When C$_{3}$H$_{10}$CuO$_{8}$ (P$\bar{1}$) is calculated with r2SCAN+rVV10, the hole mass (at 5° from b) is 11 m_e and the hole mass (at 9° from a) is 15 m_e.
We ran r2SCAN meta-GGA on A15 Ta$_{3}$Sb and found that its shear modulus is 92 GPa and its Young's modulus is 239 GPa.
When La$_{2}$Pd$_{4}$SnSb$_{3}$ (P$\bar{4}$m2) is calculated with r2SCAN meta-GGA, the resistivity times mean free path along worst axis is 33.7 ×10⁻¹⁶ Ω m².
We ran r2SCAN+U on Sr$_{6}$NiRu$_{2}$O$_{12}$ (C2/m) (at 300 K) and found that its lattice thermal conductivity (a) is 3.3 W/(m K), its lattice thermal conductivity (b) is 3.7 W/(m K) and its lattice thermal conductivity (c) is 3.5 W/(m K).
We ran r2SCAN+rVV10 on PuBrCl (P3m1) and found that its reflectance (450 nm) is 11 %, its reflectance (550 nm) is 13 %, its reflectance (633 nm) is 17 % and its reflectance (650 nm) is 20 %.
When Y$_{2}$CrO$_{6}$ (I$\bar{4}$2m) is calculated with r2SCAN meta-GGA, the energy above hull is 8 meV/atom, the cohesive energy is 6.20 eV/atom and the density is 4.45 g/cm³.
We ran r2SCAN meta-GGA on Sr$_{2}$Pd$_{4}$CuAs$_{3}$ (P$\bar{4}$m2) and found that its permittivity at 633 nm (ε1) is -1.8 and its permittivity at 633 nm (ε2) is 13.
When BaSr2ZnSi2O8 (P-3m1) is calculated with rigid-ion Morse (force field), the bulk modulus is 92 GPa.
We ran r2SCAN+rVV10 on Rb$_{2}$As$_{2}$Se$_{3}$S (P1) and found that its distance to the next valence band is 0.22 eV.
When MnPt2Zn (P4/mmm) is calculated with r2SCAN meta-GGA, the states at the Fermi level is 0.26 per eV per atom.
When magnesium germanium nitride (MgGeN$_{2}$) (P3m1) is calculated with r2SCAN meta-GGA, the calculated smallest direct gap is 0.607 eV. Measurements on MgGeN2 (Pna21) find a band gap of 4.28 eV (film, optical transmittance).
When La6SbP3S2 (C2/m) is calculated with r2SCAN+rVV10, the states at the Fermi level per eV per atom of its element (La 5d) is 0.48, the states at the Fermi level per eV per atom of its element (La 4f) is 0.071, the states at the Fermi level per eV per atom of its element (Sb 5s) is 0.002, the states at the Fermi level per eV per atom of its element (Sb 5p) is 0.12, the states at the Fermi level per eV per atom of its element (P 3p) is 0.065 and the states at the Fermi level per eV per atom of its element (S 3p) is 0.049.